Calculated properties

Crystal & Space group & Case & measured & Functional & Calculated band gap [eV] \\
\hline
Ti2AlC MAX phase & P63/mmc & +2% uniaxial strain along [0001], other dimensions held & unstrained Ti2AlC (MAX phase, P63/mmc): band gap 0 eV (a metal, no gap) & MS-PBEl & 0.00 \\
Ta & Im-3m & +2.4% uniaxial strain along [111], other dimensions held & unstrained Ta (Im-3m): band gap 0 eV (a metal, no gap) & HISS+SOC & 0.00 \\
MgTi$_{2}$Ir$_{2}$ & - & thin (101)-oriented layer, thickness t ≈ 11 Å (ordered-cell indices) & - & hybrid DFT (HSE06) & 0.00 \\
Ge$_{0.114}$Pb$_{0.886}$Te & Fm-3m & random solid solution & - & hybrid DFT (HSE06) & 1.21 \\